DFT results

When β-BaO6P2 is calculated with r2SCAN, the ΔHf is -2.74 eV atom⁻¹.
We ran r2SCAN on Hg2SnCl6 (C2/m) and found that its crystal density is 4.43 g/cm3, its formation energy ΔEcp relative to the most competing phases is 33 meV per atom and its cohesion energy is 2.24 eV atom⁻¹.
Experiment gives ClCs (Pm-3m) a shear modulus of 10.1 GPa, a Young's modulus of 25 GPa (cubic, polycrystal, 293 K), a C11 of 36.64 GPa (single crystal, 298 K), a C12 of 9.2 GPa (cesium chloride), a C44 of 8.17 GPa (ClCs type, single crystal, 286 K, adiabatic) and a Poisson's ratio of 0.264 (isotropic value compiled from measured elastic data). We ran PBE on B2 ClCs and found that its isotropic shear modulus μ (Hill approximation) is 10.41 GPa, its Hill-averaged Young's modulus is 26.99 GPa, its single-crystal elastic constant C11 is 41.32 GPa, its single-crystal elastic constant C12 is 12.45 GPa, its single-crystal elastic constant C44 is 8.34 GPa and its Poisson's ratio (Hill) is 0.296.
We ran r2SCAN on C3Si5 (No. 115) and found that its calculated energy gap is 0.00 eV.
When V2TcO7 (vanadium technetium oxide) (No. 65) is calculated with r2SCAN+U, the ΔHf is -2.14 eV atom⁻¹.
We ran LDA on O8SiSn3 (No. 65) (at 10 gigapascals) and found that its reciprocal of the direction-averaged inverse hole effective mass is 1.472 mₑ.
When layered hexagonal MgMoN2 (at 12 gigapascals) is calculated with PBEsol (remark: without LO-TO splitting), the ω_max(Γ) is 820 1/cm.
When Co2Al2Si (P-3m1) is calculated with r2SCAN, the ΔHf is -0.45 eV atom⁻¹.
When Bi2InGaO6 (R3) is calculated with r2SCAN, the crystal density is 8.72 g/cm3, the formation energy ΔEcp relative to the most competing phases is 55 meV per atom and the cohesion energy is 4.26 eV atom⁻¹.
We ran PET-OMat-S (machine-learned potential) on C2NbSi (No. 186) (remark: without LO-TO splitting) and found that its ω_max(Γ) is 708 1/cm.
When K2UTiO6 (C2/m) is calculated with r2SCAN, the magnetization M is 0.00 Bohr magnetons per atom.
When AgAsSe2 (No. 9) is calculated with r2SCAN, the crystal density is 5.93 g/cm3, the formation energy ΔEcp relative to the most competing phases is 24 meV per atom and the cohesion energy is 2.83 eV atom⁻¹.
When ZnMn2S3 (Cm) is calculated with r2SCAN+rVV10, the crystal density is 3.81 g/cm3, the formation energy ΔEcp relative to the most competing phases is 70 meV per atom and the cohesion energy is 3.96 eV atom⁻¹.
When C15 Zn2Zr (-3% [001] uniaxial strain, lateral dimensions fixed) is calculated with WC, the density of states within about 0.2 eV of the Fermi energy is 1.193 states/eV per atom.
When Na2ZnH4 (sodium zinc hydride) (No. 63) is calculated with HSE06, the calculated direct gap Eg^dir is 4.51 eV.
We ran r2SCAN on BaSrPtH6 (Pbam) and found that its crystal density is 5.94 g/cm3, its formation energy ΔEcp relative to the most competing phases is 8 meV per atom and its cohesion energy is 3.28 eV atom⁻¹.